We ran PBEsol on full-Heusler BiAuSr2 and found that its frequency of the lowest Γ-point optical mode (negative values denote imaginary frequencies) is 36.42 cm-1, its αV/3 (300 K) is 21.30 10⁻⁶/K, its Grüneisen parameter at room temperature is 1.916, its heat capacity Cp at room temperature is 102.04 J/(mol K) and its absolute entropy at 298.15 K is 213.40 J/(mol K).
We ran r2SCAN on Sc2S3 (space group No. 167) and found that its frequency of the lowest Γ-point optical mode (negative values denote imaginary frequencies) is 122.2 cm-1, its αV/3 (300 K) is 7.577 10⁻⁶/K, its Grüneisen parameter at room temperature is 1.134, its heat capacity Cp at room temperature is 113.30 J/(mol K) and its absolute entropy at 298.15 K is 131.95 J/(mol K). In experiments on Sc2S3 (Fddd), the standard entropy is 29.5 cal/(mol K) (298 K).
When cotunnite-type PbBr2 (space group No. 62) (pressure: 4 GPa) is calculated with r2SCAN, the frequency of the lowest Γ-point optical mode (negative values denote imaginary frequencies) is 28.16 cm-1, the αV/3 (300 K) is 16.38 10⁻⁶/K, the Grüneisen parameter at room temperature is 1.580, the heat capacity Cp at room temperature is 75.15 J/(mol K) and the absolute entropy at 298.15 K is 145.56 J/(mol K). In the lab, PbBr2 (Pnma) at ambient pressure shows a heat capacity of 80.12 J/(mol K) (298 K) and a standard entropy of 161.5 J/(mol K) (298.15 K, evaluated compilation).
When PtCu (space group Pmmn) is calculated with PBEsol, the frequency of the lowest Γ-point optical mode (negative values denote imaginary frequencies) is 95.94 cm-1, the αV/3 (300 K) is 10.25 10⁻⁶/K, the Grüneisen parameter at room temperature is 2.266, the heat capacity Cp at room temperature is 49.80 J/(mol K) and the absolute entropy at 298.15 K is 73.22 J/(mol K).
When BaAs2P (space group No. 12) is calculated with PBEsol, the frequency of the lowest Γ-point optical mode (negative values denote imaginary frequencies) is 52.72 cm-1, the αV/3 (300 K) is 13.00 10⁻⁶/K, the Grüneisen parameter at room temperature is 1.110, the heat capacity Cp at room temperature is 94.52 J/(mol K) and the absolute entropy at 298.15 K is 148.68 J/(mol K).
When Be4CdSSe4 (space group Imm2) is calculated with PBEsol, the frequency of the lowest Γ-point optical mode (negative values denote imaginary frequencies) is 61.20 cm-1, the mean electronic dielectric constant ε∞ is 6.296, the αV/3 (300 K) is 6.541 10⁻⁶/K, the Grüneisen parameter at room temperature is 0.783, the heat capacity Cp at room temperature is 206.2 J/(mol K) and the absolute entropy at 298.15 K is 248.7 J/(mol K).
When TaAu3Se2Te2 (space group No. 35) is calculated with r2SCAN, the frequency of the lowest Γ-point optical mode (negative values denote imaginary frequencies) is 28.88 cm-1, the αV/3 (300 K) is 12.63 10⁻⁶/K, the Grüneisen parameter at room temperature is 0.879, the heat capacity Cp at room temperature is 195.20 J/(mol K) and the absolute entropy at 298.15 K is 368.96 J/(mol K).
When chalcopyrite GaCuSe2 (pressure: 1 GPa) is calculated with PBEsol, the frequency of the lowest Γ-point optical mode (negative values denote imaginary frequencies) is 62.33 cm-1, the αV/3 (300 K) is 6.909 10⁻⁶/K, the Grüneisen parameter at room temperature is 0.843, the heat capacity Cp at room temperature is 94.68 J/(mol K) and the absolute entropy at 298.15 K is 143.76 J/(mol K). When GaCuSe2 (I-42d) at ambient pressure is measured, the linear thermal expansion coefficient is 5.2 10⁻⁶/K (along c, 295 K).
When SOD-MgO is calculated with r2SCAN, the frequency of the lowest Γ-point optical mode (negative values denote imaginary frequencies) is 202.3 cm-1, the αV/3 (300 K) is 4.320 10⁻⁶/K, the Grüneisen parameter at room temperature is 0.660, the heat capacity Cp at room temperature is 35.86 J/(mol K) and the absolute entropy at 298.15 K is 29.38 J/(mol K). As measured, MgO (Fm-3m) has a linear thermal expansion coefficient of 13.5 10⁻⁶/K (mean value). As measured, MgO (periclase, Fm-3m) has a Grüneisen parameter of 1.54 (298 K) and a standard entropy of 26.94 J/(mol K) (298 K). As measured, MgO (phase not stated) has a heat capacity of 37.4 J/(mol K) (273 to 373 K, mean over 0 to 100 C).
We ran r2SCAN on ZrY2N3 (space group No. 139) and found that its frequency of the lowest Γ-point optical mode (negative values denote imaginary frequencies) is 166.7 cm-1, its αV/3 (300 K) is 7.591 10⁻⁶/K, its Grüneisen parameter at room temperature is 1.770, its heat capacity Cp at room temperature is 124.44 J/(mol K) and its absolute entropy at 298.15 K is 122.52 J/(mol K).
We ran PET-OMAD-S (machine-learned potential) on In2IrLi (space group No. 225) and found that its frequency of the lowest Γ-point optical mode (negative values denote imaginary frequencies) is 125.3 cm-1, its αV/3 (300 K) is 13.83 10⁻⁶/K, its Grüneisen parameter at room temperature is 1.966, its heat capacity Cp at room temperature is 95.72 J/(mol K) and its absolute entropy at 298.15 K is 145.24 J/(mol K).
We ran PET-OMAD-S (machine-learned potential) on Al2GaP3 (space group No. 20) and found that its frequency of the lowest Γ-point optical mode (negative values denote imaginary frequencies) is 93.56 cm-1, its αV/3 (300 K) is 3.392 10⁻⁶/K, its Grüneisen parameter at room temperature is 0.481, its heat capacity Cp at room temperature is 126.96 J/(mol K) and its absolute entropy at 298.15 K is 139.92 J/(mol K).
When GaSc2N3 (space group No. 11) is calculated with PBEsol, the frequency of the lowest Γ-point optical mode (negative values denote imaginary frequencies) is 97.46 cm-1, the αV/3 (300 K) is 9.960 10⁻⁶/K, the Grüneisen parameter at room temperature is 2.095, the heat capacity Cp at room temperature is 118.38 J/(mol K) and the absolute entropy at 298.15 K is 108.00 J/(mol K).
When Ti2C (space group R-3m) is calculated with PBEsol, the frequency of the lowest Γ-point optical mode (negative values denote imaginary frequencies) is 273.9 cm-1, the αV/3 (300 K) is 5.118 10⁻⁶/K, the Grüneisen parameter at room temperature is 0.873, the heat capacity Cp at room temperature is 58.02 J/(mol K) and the absolute entropy at 298.15 K is 52.32 J/(mol K).
When Mg2LuAg (space group F-43m) is calculated with PBEsol, the frequency of the lowest Γ-point optical mode (negative values denote imaginary frequencies) is 97.29 cm-1, the αV/3 (300 K) is 19.17 10⁻⁶/K, the Grüneisen parameter at room temperature is 1.771, the heat capacity Cp at room temperature is 99.16 J/(mol K) and the absolute entropy at 298.15 K is 156.20 J/(mol K).
We ran PBEsol on AlIn3As2Sb2 (space group No. 42) and found that its frequency of the lowest Γ-point optical mode (negative values denote imaginary frequencies) is 44.61 cm-1, its αV/3 (300 K) is 4.745 10⁻⁶/K, its Grüneisen parameter at room temperature is 0.557, its heat capacity Cp at room temperature is 189.60 J/(mol K) and its absolute entropy at 298.15 K is 314.08 J/(mol K).
We ran PET-OMAD-S (machine-learned potential) on SiO2 (space group No. 20) (pressure: 2 GPa) and found that its frequency of the lowest Γ-point optical mode (negative values denote imaginary frequencies) is 58.93 cm-1, its αV/3 (300 K) is 1.450 10⁻⁶/K, its Grüneisen parameter at room temperature is 0.071, its heat capacity Cp at room temperature is 45.24 J/(mol K) and its absolute entropy at 298.15 K is 46.26 J/(mol K). As measured, SiO2 (alpha, P3121) at ambient pressure has a heat capacity of 44.43 J/(mol K) (298 K). As measured, SiO2 (amorphous) at ambient pressure has a linear thermal expansion coefficient of 0.5 10⁻⁶/K (298 K). As measured, SiO2 (α-quartz, P3121) at ambient pressure has a Grüneisen parameter of 0.668 (293 K, from measured expansion, bulk modulus and heat capacity). As measured, SiO2 (γ-tridymite) at ambient pressure has a standard entropy of 10.4 cal/(mol K) (298 K, low-temperature form, below 390 K).
When MgAs2O6 (space group No. 162) is calculated with PET-OMAD-S (machine-learned potential), the frequency of the lowest Γ-point optical mode (negative values denote imaginary frequencies) is 186.3 cm-1, the αV/3 (300 K) is 8.321 10⁻⁶/K, the basal-plane linear expansion coefficient α⊥ at room temperature is 6.123 10⁻⁶/K, the c-axis coefficient of thermal expansion (CTE) at room temperature is 12.72 10⁻⁶/K, the Grüneisen parameter at room temperature is 1.147 and the heat capacity Cp at room temperature is 156.69 J/(mol K).
When MgSc3C (space group Pm-3m) is calculated with PET-OMAD-S (machine-learned potential), the frequency of the lowest Γ-point optical mode (negative values denote imaginary frequencies) is 181.5 cm-1, the αV/3 (300 K) is 8.980 10⁻⁶/K, the Grüneisen parameter at room temperature is 1.170, the heat capacity Cp at room temperature is 111.45 J/(mol K) and the absolute entropy at 298.15 K is 126.20 J/(mol K).
When PdSi (space group No. 198) is calculated with PET-OMAD-S (machine-learned potential), the frequency of the lowest Γ-point optical mode (negative values denote imaginary frequencies) is 85.53 cm-1, the αV/3 (300 K) is 14.98 10⁻⁶/K, the Grüneisen parameter at room temperature is 2.756, the heat capacity Cp at room temperature is 48.12 J/(mol K) and the absolute entropy at 298.15 K is 65.48 J/(mol K). As measured, PdSi (Pnma) has a linear thermal expansion coefficient of 16 10⁻⁶/K.
When Al2S2Te (space group No. 109) is calculated with PET-OMAD-S (machine-learned potential), the frequency of the lowest Γ-point optical mode (negative values denote imaginary frequencies) is 64.49 cm-1, the αV/3 (300 K) is 2.419 10⁻⁶/K, the Grüneisen parameter at room temperature is 0.140, the heat capacity Cp at room temperature is 108.65 J/(mol K) and the absolute entropy at 298.15 K is 145.95 J/(mol K).
When Si7C (space group No. 121) is calculated with PBEsol, the frequency of the lowest Γ-point optical mode (negative values denote imaginary frequencies) is 156.7 cm-1, the αV/3 (300 K) is 2.171 10⁻⁶/K, the Grüneisen parameter at room temperature is 0.405, the heat capacity Cp at room temperature is 150.72 J/(mol K) and the absolute entropy at 298.15 K is 139.12 J/(mol K).
We ran PET-OMAD-S (machine-learned potential) on GaPtV (space group No. 216) and found that its frequency of the lowest Γ-point optical mode (negative values denote imaginary frequencies) is 212.6 cm-1, its αV/3 (300 K) is 8.261 10⁻⁶/K, its Grüneisen parameter at room temperature is 1.793, its heat capacity Cp at room temperature is 70.41 J/(mol K) and its absolute entropy at 298.15 K is 93.24 J/(mol K).
We ran r2SCAN on Al3GaInSb5 (space group No. 44) and found that its frequency of the lowest Γ-point optical mode (negative values denote imaginary frequencies) is 42.34 cm-1, its αV/3 (300 K) is 4.483 10⁻⁶/K, its Grüneisen parameter at room temperature is 0.560, its heat capacity Cp at room temperature is 232.7 J/(mol K) and its absolute entropy at 298.15 K is 363.4 J/(mol K).